Nickel has an atomic electron affinity of 112 kJ/mol.

Tables give the atomic electron affinity of boron as 27 kJ/mol.

The atomic electron affinity of fluorine is 328 kJ/mol.

The atomic electron affinity of oxygen is 141 kJ/mol.